According to r2SCAN, of the electrons alone, at long wavelengths, orthorhombic AgNa<sub>2</sub>As (space group Cmcm) has a refractive index of 3.083 and a n<sub>max</sub> − n<sub>min</sub> of 0.919.

According to r2SCAN, of the electrons alone, at long wavelengths, LuBeF5 (space group C2/c) has a refractive index of 1.395 and a n<sub>max</sub> − n<sub>min</sub> of 0.033.

According to r2SCAN, of the electrons alone, at long wavelengths, red zinc diphosphide has a refractive index of 3.006 and a n<sub>max</sub> − n<sub>min</sub> of 0.116. In experiments on it, the refractive index is 3.28 (single crystal, at 632.8 nm, in the basal plane, 293 K).

According to r2SCAN, of the electrons alone, at long wavelengths, orthorhombic cesium metaborate (CsBO<sub>2</sub>) (space group Cmc2<sub>1</sub>) has a refractive index of 1.595 and a n<sub>max</sub> − n<sub>min</sub> of 0.072.

At the r2SCAN, of the electrons alone level, hexagonal strontium metaniobate (SrNb<sub>2</sub>O<sub>6</sub>) (space group P6<sub>3</sub>/mcm) shows a refractive index of 2.025 and a n<sub>max</sub> − n<sub>min</sub> of 0.378.

According to r2SCAN, of the electrons alone, at long wavelengths, rhombohedral TlCsO<sub>2</sub> (space group R-3m) has a refractive index of 1.645 and a n<sub>max</sub> − n<sub>min</sub> of 0.261.

According to r2SCAN, of the electrons alone, at long wavelengths, wurtzite beryllium sulfide has a refractive index of 2.223 and a n<sub>max</sub> − n<sub>min</sub> of 0.023.

According to r2SCAN, of the electrons alone, at long wavelengths, orthorhombic Sc<sub>2</sub>MgO<sub>4</sub> (space group Imma) has a refractive index of 1.950 and a n<sub>max</sub> − n<sub>min</sub> of 0.032.

According to r2SCAN, of the electrons alone, at long wavelengths, AgSb5S8 (space group P-1) has a refractive index of 3.315 and a n<sub>max</sub> − n<sub>min</sub> of 0.667.

According to r2SCAN, of the electrons alone, at long wavelengths, chalcopyrite CuAlSe2 (space group I-42d) has a refractive index of 2.637 and a n<sub>max</sub> − n<sub>min</sub> of 0.013. Measurements on it find a refractive index of 2.6 (chalcopyrite).

At the r2SCAN, of the electrons alone, at long wavelengths level, monoclinic BeMg<sub>4</sub>Si<sub>10</sub>O<sub>25</sub> (space group Cc) shows a refractive index of 1.515 and a n<sub>max</sub> − n<sub>min</sub> of 0.016.

At the r2SCAN, of the electrons alone, at long wavelengths level, rhombohedral ThGa<sub>2</sub>SrO<sub>6</sub> (space group R3) shows a refractive index of 2.103 and a n<sub>max</sub> − n<sub>min</sub> of 0.029.

According to r2SCAN, of the electrons alone, at long wavelengths, orthorhombic dithallium tritelluride (Tl<sub>2</sub>Te<sub>3</sub>) (space group Pnma) has a refractive index of 3.936 and a n<sub>max</sub> − n<sub>min</sub> of 1.233.

At the r2SCAN, of the electrons alone, at long wavelengths level, NbO(PO4) (space group P42/mbc) shows a refractive index of 1.761 and a n<sub>max</sub> − n<sub>min</sub> of 0.068.

According to r2SCAN, of the electrons alone, at long wavelengths, cubic BAsO<sub>3</sub> (space group P2<sub>1</sub>3) has a refractive index of 1.453 and a n<sub>max</sub> − n<sub>min</sub> of 0.000.

At the r2SCAN, of the electrons alone, at long wavelengths level, alumotantite (aluminum tantalate) shows a refractive index of 2.120 and a n<sub>max</sub> − n<sub>min</sub> of 0.115.